Simulation summary

Crystal & Symmetry & System & lab value & Method & Remark & Result \\
\hline
silicon(IV) oxide & I4$_1$/amd & ε_[100] = -1%, uniaxial & unstrained SiO2 (P42/mnm): highest zone-centre phonon 966.2 cm⁻¹ (Raman) & PBEsol & without LO-TO splitting & highest Γ-point phonon frequency 1235 cm-1 \\
chalcopyrite copper gallium ditelluride & - & - & - & r2SCAN+rVV10 & - & first moment of the normalized copper partial phonon density of states 131 cm-1; first moment of the normalized gallium partial phonon density of states 163 cm-1; first moment of the normalized tellurium partial phonon density of states 121 cm-1 \\
SrMgPdAg & R3m & - & - & r2SCAN & - & volume-normalised absorption cross-section of a small spherical particle in water over 400–700 nm 38 μm²/μm³; volume-normalised absorption cross-section of a small spherical particle in water over 700–1350 nm 6.3 μm²/μm³ \\
CsAgMgTe$_2$ & I$\bar{4}$m2 & in the CsAgCdTe$_2$ lattice & - & r2SCAN & - & average distance from each atom to its closest neighbor 3.097 Å; mean distance d$_{avg}$ of the 8 nearest atoms from the Mg site 3.073 Å \\